Calculated properties

With PET-OMAD-S (machine-learned potential), we obtain for rock-salt MgSe (Fm-3m) a mean linear thermal expansion coefficient at 300 K of 19.73 10⁻⁶/K, a mean Grüneisen parameter at 300 K of 1.929, a heat capacity at constant pressure at 300 K of 48.76 J/(mol K) and an entropy at 298.15 K of 67.26 J/(mol K). Measurements on it find a heat capacity of 47.98 J/(mol K) (rock salt, 298 K) and a standard entropy of 62.76 J/(mol K) (rock salt, 298 K).
With DFT (PBEsol), we obtain for gersdorffite-P213 (NiAsS) a lowest optical phonon at the zone centre (negative if imaginary) of 120.3 cm⁻¹, a mean linear thermal expansion coefficient at 300 K of 9.145 10⁻⁶/K, a mean Grüneisen parameter at 300 K of 1.379, a heat capacity at constant pressure at 300 K of 69.48 J/(mol K) and an entropy at 298.15 K of 80.01 J/(mol K).
With PET-MAD, harmonic (on a structure that the potential relaxed and DFT didn't), we obtain for C2NCl5 (P2_1/m) a ratio of the lowest phonon gap's upper edge to its lower (1 if there is no gap) by a learned potential of 1.87, a zero-point energy by a learned potential of 64.9 meV per atom, a vibrational entropy at 298 K by a learned potential of 283.2 J/(mol K) and a harmonic heat capacity at 298 K by a learned potential of 156.8 J/(mol K).
With DFT (PBEsol), we obtain for Au2Bi (Fd-3m) (pressurized to 2 GPa) a lowest optical phonon at the zone centre (negative if imaginary) of 18.20 cm⁻¹, a mean linear thermal expansion coefficient at 300 K of 15.00 10⁻⁶/K, a mean Grüneisen parameter at 300 K of 3.007, a heat capacity at constant pressure at 300 K of 77.34 J/(mol K) and an entropy at 298.15 K of 163.38 J/(mol K).
Calculations on Na3VO4 (P2_1) with a learned potential, harmonic, on a structure that the potential relaxed and DFT didn't yield a ratio of the lowest phonon gap's upper edge to its lower (1 if there is no gap) by a learned potential of 1.1, a zero-point energy by a learned potential of 61.4 meV per atom and a vibrational entropy at 298 K by a learned potential of 184.0 J/(mol K). In experiments on Na3VO4 (phase not stated), the standard entropy is 190 J/(mol K) (298 K).
With DFT (PBEsol), we obtain for double perovskite Cs2NaInF6 a lowest optical phonon at the zone centre (negative if imaginary) of 70.66 cm⁻¹, a mean linear thermal expansion coefficient at 300 K of 30.51 10⁻⁶/K, a mean Grüneisen parameter at 300 K of 1.638, a heat capacity at constant pressure at 300 K of 238.2 J/(mol K) and an entropy at 298.15 K of 338.0 J/(mol K).
Calculations on CaNi2B2N (I4/mmm) with a learned potential, harmonic, on a structure that the potential relaxed and DFT didn't yield a ratio of the lowest phonon gap's upper edge to its lower (1 if there is no gap) by a learned potential of 1.22, a zero-point energy by a learned potential of 72.8 meV per atom and a vibrational entropy at 298 K by a learned potential of 105.0 J/(mol K).
Calculations on Ni6GeBi3S4 (Cm) with PET-MAD, harmonic (on a structure that the potential relaxed and DFT didn't) yield a ratio of the lowest phonon gap's upper edge to its lower (1 if there is no gap) by a learned potential of 1.06, a zero-point energy by a learned potential of 30.7 meV per atom, a vibrational entropy at 298 K by a learned potential of 525 J/(mol K) and a harmonic heat capacity at 298 K by a learned potential of 325 J/(mol K).
Calculations on OsSbP (P2_1/c) (element: Sb) with a learned potential, harmonic, at constant volume, on a structure that the potential relaxed and DFT didn't yield a harmonic heat capacity at 298 K by a learned potential of 66.9 J/(mol K).
Calculations on Li4PtH2F2 (I4/mmm) with PET-OMAD, quasi-harmonic to first order, at constant pressure (on a structure that the potential relaxed and DFT didn't) yield a heat capacity at constant pressure at 300 K by a learned potential of 179.1 J/(mol K).
With PET-OMAD-S (machine-learned potential), we obtain for cubic NiP2 (Pa-3) a lowest optical phonon at the zone centre (negative if imaginary) of 147.8 cm⁻¹, a mean linear thermal expansion coefficient at 300 K of 8.621 10⁻⁶/K, a mean Grüneisen parameter at 300 K of 1.576, a heat capacity at constant pressure at 300 K of 63.51 J/(mol K) and an entropy at 298.15 K of 59.94 J/(mol K). Measurements on it find a heat capacity of 66.96 J/(mol K) (cubic pyrite type, ceramic, 303.64 K, calorimetry with 4He cooling). Measurements on NiP2 (C2/c) find a standard entropy of 73.3 J/(mol K) (298 K).
With PET-MAD, harmonic, on a structure that the potential relaxed and DFT didn't, we obtain for RhPt2Al2 (I4/mmm) a ratio of the lowest phonon gap's upper edge to its lower (1 if there is no gap) by a learned potential of 1.4, a zero-point energy by a learned potential of 35.7 meV per atom and a vibrational entropy at 298 K by a learned potential of 161.0 J/(mol K).